Simulation summary

r2SCAN shifted to the HSE06 gap gives MnPaPu2O8 (#2) a theoretical absorption onset energy minus bandgap of 0.15 eV, an optical absorption edge at 10 μm⁻¹ (direct transitions only) of 3.33 eV, an α at 589 nm (direct transitions only) of 0.00 per μm and an ideal solar conversion efficiency of a 0.5 micron thick PV cell without phonon-assisted absorption of 6.4 %.
r²SCAN gives TiVP (Pnma) a free-carrier plasma frequency of 2.76 eV, a √⟨v_F²⟩ of 3.09 ×10⁵ m/s, a ρ0 × λ of 21.2 ×10⁻¹⁶ Ω m², a smallest intraband plasma frequency of 2.49 eV, a plasma frequency along the direction where it is highest of 2.92 eV and a ρλ along the most favorable axis of 19.2 ×10⁻¹⁶ Ω m².
r²SCAN gives Gd3Sc5O12 (#230) a mean net atomic charge of Gd from Bader analysis of 2.19 e, a mean net atomic charge of Sc from Bader analysis of 2.03 e and a mean net atomic charge of O from Bader analysis of -1.40 e.
HSE06 gives Y11Sb5O28 (#6) a theoretical bandgap of 3.62 eV.
r2SCAN+rVV10 gives CuPt-ordered InAs0.5P0.5 (#160) (T/K = 300) a κ_lat of 32 W m⁻¹ K⁻¹, an isotopically pure lattice thermal conductivity of 32 W m⁻¹ K⁻¹, a lattice thermal conductivity at a grain size of 100 nm of 8.1 W m⁻¹ K⁻¹, a phonon thermal diffusivity of 22 mm²/s, a constant-volume heat capacity of 1.44 MJ/(m³ K) and a heat-capacity-weighted anharmonic phonon linewidth as a percentage of frequency of 0.76.
r²SCAN predicts that Sc2MnSi2 (#127) has an elastic constant C11 of 173 GPa, an elastic constant C12 of 33.6 GPa, an elastic constant C13 of 69.4 GPa, an elastic constant C33 of 196 GPa, an elastic constant C44 of 101 GPa and an elastic constant C66 of 93.3 GPa.
In experiments on CdGa2O4 (Fd-3m), the band gap is 3.5 eV (powder, diffuse reflectance). HSE06 predicts that spinel CdGa2O4 (#227) has a theoretical min. direct gap of 3.48 eV and a theoretical band gap including spin-orbit coupling of 3.38 eV.
HSE06 predicts that SrCa2CoF8 (#10) has an optical dielectric constant of 2.22, a RI of 1.49, a birefringence Δn of 0.008, a sub-gap reflectivity R of 0.039 and an αel of 11.0 Å³ per formula unit.
r2SCAN+SOC gives CuAu-type In0.5Ga0.5P an undoped a-axis Seebeck coefficient at 900 K of -394 μV/K and an undoped thermopower at 900 K with ∇T along c of -327 μV/K.
r²SCAN predicts that Nb4InC2Bi (#187) has a density of states at the Fermi level with spin-orbit coupling of 0.42 per eV per atom.
r²SCAN predicts that Pd3CrSe4 (#215) has a density of 5.86 g cm⁻³.
r²SCAN predicts that Y10B14O3 (P-3m1) has a bulk modulus B0 of 164 GPa.
HSE06+SOC predicts that p-type transport in Sb2SeS2 (#166) has a thermoelectric power at 900 K and a carrier density of 1e+18 cm⁻³ of 208 μV/K, a thermoelectric power at 900 K and a carrier density of 1e+19 cm⁻³ of 527 μV/K, a thermoelectric power at 900 K and a carrier density of 1e+20 cm⁻³ of 347 μV/K and a thermoelectric power at 900 K and a carrier density of 1e+21 cm⁻³ of 160 μV/K.
r2SCAN+rVV10 predicts that K2CuCoH6 (#164) has a me* of 0.83 mₑ.
GGA-PBEsol gives ordered Ga0.5Al0.5P (#115) (remark: without LO-TO splitting) an ω_max(Γ) of 434 cm⁻¹.
GGA-PBEsol gives W2MoSiC4 (P3m1) (-3% biaxial strain in the (0001) plane, other dimensions held) a theoretical bandgap of 0.00 eV.